Compound  Space group  Method  Result  measured
rhombohedral yttrium oxide fluoride (0001) surface  -  r²SCAN+rVV10  surface ionization energy 6.74 eV  -
Cs₂TlBiF₆  #225  HSE06  volume 24.2 Å³ per atom  volume = 23.01 Å³/atom (diffraction)
ordered Ga₀.₅Al₀.₅P  #156  PET-OMat-S+D3(BJ) (machine-learned potential)  volume 20.2 Å³ per atom  -
Ca₃Ga₅  #63  r2SCAN  net moment 0.00 μB per atom  -
L12 MnPd₃  #221  PBE  largest atomic moment 3.97 μB; magnetisation 0.90 T; size of the spin polarisation at Fermi level 21 %; lead of parallel spins over the best other order 24 meV per magnetic atom  MnPd3 (tetragonal, I4/mmm): ordered moment = 4.1 μB (for Mn, 77 K)
norsethite barium magnesium carbonate  #167  a hybrid's calculation of manganese's light (HSE06 ΔSCF on r²SCAN+U's structure, scaled to measurement)  energy of Mn²⁺'s emission 1.91 eV  -
β-Sn  I41/amd  LDA+SOC  volume 26.4 Å³ per atom  volume = 27.06 Å³/atom (298 K, diffraction)
Sc4InN5  I4/m  PET-OMat-S+D3(BJ) (machine-learned potential)  lowest optical phonon at the zone centre (negative if imaginary) 174.3 cm⁻¹  -
Al₂VO₄(PO₄)  #5  r2SCAN  density 2.26 g/cm³; cohesive energy 5.99 eV/atom  -
AlAs grown at 750 °C with anion share 0.5, incorporating 40% AlSb and 10^18.93 zinc atoms per cm³  -  VASP (PBEsol with hybrid band edges)  log10 of the holes per cm³ 18.51; acceptor level 0.0701 eV; supersaturation -0.0360 eV  -
Cs₂TlCrSe₃  #12  PBE  calculated least direct gap 1.17 eV  -
ordered Cs₀.₅Rb₀.₅Br  #166  HSE06  calculated band gap 5.53 eV  -